Calculated properties

Task: estimate the PBEsol result for beta′-MgAg.
Answer: orientation-averaged linear thermal expansion coefficient αL(300 K) 20.67 ppm/K, thermodynamic Grüneisen parameter γth at 300 K 2.021, Cp(300 K) 49.44 J/(mol K) and absolute entropy at 298.15 K 75.78 J/(mol K)
Measurements on MgAg (Pm-3m) find a linear thermal expansion coefficient of 21 10⁻⁶/K (293 K) and a heat capacity of 48.8 J/(mol K) (290 to 373 K, mean over 17-100 C).

Task: estimate the PBEsol result for ordered FeSe0.5S1.5 (Pm).
Answer: orientation-averaged linear thermal expansion coefficient αL(300 K) 7.662 ppm/K, thermodynamic Grüneisen parameter γth at 300 K 1.476, Cp(300 K) 63.15 J/(mol K) and absolute entropy at 298.15 K 57.36 J/(mol K)

Task: estimate the PBEsol result for ordered Mg2Sn0.5Si0.5 (P4/mmm).
Answer: orientation-averaged linear thermal expansion coefficient αL(300 K) 15.21 ppm/K, thermodynamic Grüneisen parameter γth at 300 K 1.389, Cp(300 K) 70.59 J/(mol K) and absolute entropy at 298.15 K 90.33 J/(mol K)

Task: estimate the PBEsol result for rock-salt potassium iodide (KI).
Answer: orientation-averaged linear thermal expansion coefficient αL(300 K) 40.82 ppm/K, thermodynamic Grüneisen parameter γth at 300 K 1.577, Cp(300 K) 52.12 J/(mol K) and absolute entropy at 298.15 K 106.76 J/(mol K)
Measurements on it find a linear thermal expansion coefficient of 42.6 10⁻⁶/K (313 K), a Grüneisen parameter of 1.41, a heat capacity of 52.9 J/(mol K) (298.15 K, evaluated compilation) and a standard entropy of 106.4 J/(mol K) (298 K).

Task: estimate the PET-OMAD-S (machine-learned potential) result for CaPb (P4/mmm).
Answer: orientation-averaged linear thermal expansion coefficient αL(300 K) 15.80 ppm/K, thermodynamic Grüneisen parameter γth at 300 K 1.033, Cp(300 K) 49.44 J/(mol K) and absolute entropy at 298.15 K 93.46 J/(mol K)
In the lab, it shows a standard entropy of 80.8 J/(mol K) (298 K).

Q: What does PET-OMAD-S (machine-learned potential) give for indium phosphide (InP)?
A: The orientation-averaged linear thermal expansion coefficient αL(300 K) is 3.798 ppm/K, the thermodynamic Grüneisen parameter γth at 300 K is 0.493, the Cp(300 K) is 45.28 J/(mol K) and the absolute entropy at 298.15 K is 64.36 J/(mol K).
When it is measured, the linear thermal expansion coefficient is 4.5 10⁻⁶/K (cubic), the Grüneisen parameter is 0.6 (high-temperature value, thermal expansion), the heat capacity is 45.4 J/(mol K) (sphalerite, 298.2 K) and the standard entropy is 59.8 J/(mol K) (298.15 K, evaluated compilation).

Q: What does PET-OMAD-S (machine-learned potential) give for ordered Zn0.5Cd0.5S (P-4m2)?
A: The orientation-averaged linear thermal expansion coefficient αL(300 K) is 5.150 ppm/K, the thermodynamic Grüneisen parameter γth at 300 K is 0.599, the Cp(300 K) is 45.86 J/(mol K) and the absolute entropy at 298.15 K is 65.56 J/(mol K).

Q: What does PBEsol give for Sc2NiPdSb2 (P-4m2)?
A: The orientation-averaged linear thermal expansion coefficient αL(300 K) is 9.711 ppm/K, the thermodynamic Grüneisen parameter γth at 300 K is 1.656, the Cp(300 K) is 142.68 J/(mol K) and the absolute entropy at 298.15 K is 191.28 J/(mol K).

Task: estimate the PET-OMAD-S (machine-learned potential) result for B2 nickel monoaluminide (NiAl) (Pm-3m).
Answer: orientation-averaged linear thermal expansion coefficient αL(300 K) 13.90 ppm/K, thermodynamic Grüneisen parameter γth at 300 K 2.050, Cp(300 K) 45.88 J/(mol K) and absolute entropy at 298.15 K 52.92 J/(mol K)
Experimentally, NiAl (Pm-3m) has a linear thermal expansion coefficient of 15.1 10⁻⁶/K (B2 (CsCl type)), a heat capacity of 10.984 cal/(mol K) (298 K) and a standard entropy of 54.1 J/(mol K) (cubic, 298 K).

Task: estimate the PBEsol result for Cu3Rh (Pm-3m).
Answer: orientation-averaged linear thermal expansion coefficient αL(300 K) 11.84 ppm/K, thermodynamic Grüneisen parameter γth at 300 K 2.060, Cp(300 K) 98.04 J/(mol K) and absolute entropy at 298.15 K 128.64 J/(mol K)

Task: estimate the PET-OMAD-S (machine-learned potential) result for body-centered cubic sodium (Na) (under an applied pressure of 6 GPa).
Answer: orientation-averaged linear thermal expansion coefficient αL(300 K) 23.38 ppm/K, thermodynamic Grüneisen parameter γth at 300 K 1.090, Cp(300 K) 24.59 J/(mol K) and absolute entropy at 298.15 K 39.28 J/(mol K)
As measured, Na (Im-3m) at ambient pressure has a heat capacity of 28.4 J/(mol K) (293 K) and a standard entropy of 51.2 J/(mol K) (298 K). As measured, Na (bcc, Im-3m) at ambient pressure has a linear thermal expansion coefficient of 70.6 10⁻⁶/K (293.15 K) and a Grüneisen parameter of 1.25.

Task: estimate the PET-OMAD-S (machine-learned potential) result for VW3 (Fm-3m).
Answer: orientation-averaged linear thermal expansion coefficient αL(300 K) 5.272 ppm/K, thermodynamic Grüneisen parameter γth at 300 K 1.630, Cp(300 K) 94.08 J/(mol K) and absolute entropy at 298.15 K 123.76 J/(mol K)

Task: estimate the PET-OMAD-S (machine-learned potential) result for TiNb3C4 (Pm-3m).
Answer: orientation-averaged linear thermal expansion coefficient αL(300 K) 7.725 ppm/K, thermodynamic Grüneisen parameter γth at 300 K 2.165, Cp(300 K) 149.36 J/(mol K) and absolute entropy at 298.15 K 138.16 J/(mol K)

Task: estimate the PBEsol result for rock-salt lead sulfide (PbS).
Answer: orientation-averaged linear thermal expansion coefficient αL(300 K) 18.51 ppm/K, thermodynamic Grüneisen parameter γth at 300 K 2.142, Cp(300 K) 50.02 J/(mol K) and absolute entropy at 298.15 K 88.54 J/(mol K)
In the lab, it shows a linear thermal expansion coefficient of 20.3 10⁻⁶/K (cubic), a Grüneisen parameter of 1.9 (polycrystal, 340 K, approximate value), a heat capacity of 11.75 cal/(mol K) (B1, 300 K) and a standard entropy of 91.3 J/(mol K) (cubic, 298 K).

Task: estimate the PBEsol result for CuAgI2 (P-4m2).
Answer: orientation-averaged linear thermal expansion coefficient αL(300 K) 10.95 ppm/K, thermodynamic Grüneisen parameter γth at 300 K 0.981, Cp(300 K) 98.68 J/(mol K) and absolute entropy at 298.15 K 196.32 J/(mol K)

Q: What does PBEsol give for niningerite (magnesium sulfide) (MgS)?
A: The orientation-averaged linear thermal expansion coefficient αL(300 K) is 14.92 ppm/K, the thermodynamic Grüneisen parameter γth at 300 K is 1.646, the Cp(300 K) is 45.98 J/(mol K) and the absolute entropy at 298.15 K is 50.30 J/(mol K).
Measurements on it find a linear thermal expansion coefficient of 14.6 10⁻⁶/K (cubic), a heat capacity of 45.6 J/(mol K) (298.15 K, evaluated compilation) and a standard entropy of 50.3 J/(mol K) (niningerite, 298.15 K).

Task: estimate the PET-OMAD-S (machine-learned potential) result for Zn4Se3S (P-43m).
Answer: orientation-averaged linear thermal expansion coefficient αL(300 K) 7.443 ppm/K, thermodynamic Grüneisen parameter γth at 300 K 0.806, Cp(300 K) 188.24 J/(mol K) and absolute entropy at 298.15 K 277.20 J/(mol K)

Q: What does PET-OMAD-S (machine-learned potential) give for ordered CaTe0.5Se0.5 (P4/mmm)?
A: The orientation-averaged linear thermal expansion coefficient αL(300 K) is 13.47 ppm/K, the thermodynamic Grüneisen parameter γth at 300 K is 1.312, the Cp(300 K) is 48.76 J/(mol K) and the absolute entropy at 298.15 K is 77.42 J/(mol K).

Task: estimate the PBEsol result for rock-salt LiCl (Fm-3m).
Answer: orientation-averaged linear thermal expansion coefficient αL(300 K) 41.71 ppm/K, thermodynamic Grüneisen parameter γth at 300 K 1.873, Cp(300 K) 49.12 J/(mol K) and absolute entropy at 298.15 K 57.66 J/(mol K)
In experiments on LiCl (Fm-3m), the linear thermal expansion coefficient is 44 10⁻⁶/K (rocksalt, 293 K), the Grüneisen parameter is 1.69 (NaCl structure, 298 K, thermodynamic), the heat capacity is 48.11 J/(mol K) (rock salt, 295 K) and the standard entropy is 59.33 J/(mol K) (298.15 K).

Q: What does PET-OMAD-S (machine-learned potential) give for C (Fd-3m) (at 8 GPa)?
A: The orientation-averaged linear thermal expansion coefficient αL(300 K) is 1.264 ppm/K, the thermodynamic Grüneisen parameter γth at 300 K is 0.909, the Cp(300 K) is 6.315 J/(mol K) and the absolute entropy at 298.15 K is 2.417 J/(mol K).
In experiments on C (Fd-3m) at ambient pressure, the standard entropy is 2.4 J/(mol K) (298.15 K, evaluated table of thermochemical data). In experiments on C (diamond, Fd-3m) at ambient pressure, the linear thermal expansion coefficient is 1 10⁻⁶/K (298 K), the Grüneisen parameter is 1.1 (298 K, from expansion) and the heat capacity is 6.07 J/(mol K) (298 K).

Task: estimate the PBEsol result for Hf3ScN4 (Pm-3m).
Answer: orientation-averaged linear thermal expansion coefficient αL(300 K) 6.013 ppm/K, thermodynamic Grüneisen parameter γth at 300 K 1.741, Cp(300 K) 156.72 J/(mol K) and absolute entropy at 298.15 K 155.52 J/(mol K)

Q: What does PBEsol give for TaV3 (Fm-3m)?
A: The orientation-averaged linear thermal expansion coefficient αL(300 K) is 8.136 ppm/K, the thermodynamic Grüneisen parameter γth at 300 K is 1.667, the Cp(300 K) is 99.48 J/(mol K) and the absolute entropy at 298.15 K is 132.00 J/(mol K).

Task: estimate the PET-OMAD-S (machine-learned potential) result for Ta7W (Im-3m).
Answer: orientation-averaged linear thermal expansion coefficient αL(300 K) 8.230 ppm/K, thermodynamic Grüneisen parameter γth at 300 K 1.985, Cp(300 K) 197.28 J/(mol K) and absolute entropy at 298.15 K 340.56 J/(mol K)

Q: What does LDA give for B1 aluminum nitride (AlN)?
A: The orientation-averaged linear thermal expansion coefficient αL(300 K) is 6.452 ppm/K, the thermodynamic Grüneisen parameter γth at 300 K is 1.660, the Cp(300 K) is 31.82 J/(mol K) and the absolute entropy at 298.15 K is 19.788 J/(mol K).
In experiments on AlN (P63mc), the linear thermal expansion coefficient is 4.6 10⁻⁶/K (ceramic, 98% AlN) and the standard entropy is 20.8 J/(mol K) (298 K). In experiments on AlN (wurtzite, P63mc), the heat capacity is 30.6 J/(mol K) (300 K).

Q: What does PBEsol give for zinc-blende boron phosphide (BP) (F-43m)?
A: The orientation-averaged linear thermal expansion coefficient αL(300 K) is 2.861 ppm/K, the thermodynamic Grüneisen parameter γth at 300 K is 0.690, the Cp(300 K) is 29.38 J/(mol K) and the absolute entropy at 298.15 K is 19.952 J/(mol K).
As measured, BP (F-43m) has a linear thermal expansion coefficient of 3.65 10⁻⁶/K (zincblende), a heat capacity of 30.25 J/(mol K) (zincblende, 298.15 K) and a standard entropy of 27 J/(mol K).

Q: What does PBEsol give for CsCl-type AlIr?
A: The orientation-averaged linear thermal expansion coefficient αL(300 K) is 7.691 ppm/K, the thermodynamic Grüneisen parameter γth at 300 K is 2.071, the Cp(300 K) is 45.42 J/(mol K) and the absolute entropy at 298.15 K is 54.46 J/(mol K).

Task: estimate the PET-OMAD-S (machine-learned potential) result for magnesium arsenide (Mg3As2) (C2/m).
Answer: orientation-averaged linear thermal expansion coefficient αL(300 K) 17.79 ppm/K, thermodynamic Grüneisen parameter γth at 300 K 1.561, Cp(300 K) 118.85 J/(mol K) and absolute entropy at 298.15 K 160.65 J/(mol K)

Task: estimate the PBEsol result for ordered BeTe0.5S0.5 (P-4m2).
Answer: orientation-averaged linear thermal expansion coefficient αL(300 K) 7.361 ppm/K, thermodynamic Grüneisen parameter γth at 300 K 0.900, Cp(300 K) 39.60 J/(mol K) and absolute entropy at 298.15 K 42.34 J/(mol K)

Q: What does PET-OMAD-S (machine-learned potential) give for rock-salt cesium fluoride (CsF) (Fm-3m)?
A: The orientation-averaged linear thermal expansion coefficient αL(300 K) is 36.84 ppm/K, the thermodynamic Grüneisen parameter γth at 300 K is 1.819, the Cp(300 K) is 51.58 J/(mol K) and the absolute entropy at 298.15 K is 94.16 J/(mol K).
When it is measured, the linear thermal expansion coefficient is 31.7 10⁻⁶/K (B1, 303 to 348 K), the Grüneisen parameter is 1.49 (NaCl structure, 298 K, thermal expansion data), the heat capacity is 12.1 cal/(mol K) (298 K) and the standard entropy is 92.8 J/(mol K) (298 K).

Task: estimate the PET-OMAD-S (machine-learned potential) result for Ti4CN3 (Pm-3m).
Answer: orientation-averaged linear thermal expansion coefficient αL(300 K) 6.291 ppm/K, thermodynamic Grüneisen parameter γth at 300 K 1.693, Cp(300 K) 143.04 J/(mol K) and absolute entropy at 298.15 K 110.08 J/(mol K)

Q: What does PBEsol give for Nb2FeRuSb2 (P-4m2)?
A: The orientation-averaged linear thermal expansion coefficient αL(300 K) is 6.250 ppm/K, the thermodynamic Grüneisen parameter γth at 300 K is 1.632, the Cp(300 K) is 139.68 J/(mol K) and the absolute entropy at 298.15 K is 175.14 J/(mol K).

Task: estimate the PET-OMAD-S (machine-learned potential) result for TiRe (Pm-3m).
Answer: orientation-averaged linear thermal expansion coefficient αL(300 K) 6.503 ppm/K, thermodynamic Grüneisen parameter γth at 300 K 1.657, Cp(300 K) 46.38 J/(mol K) and absolute entropy at 298.15 K 59.72 J/(mol K)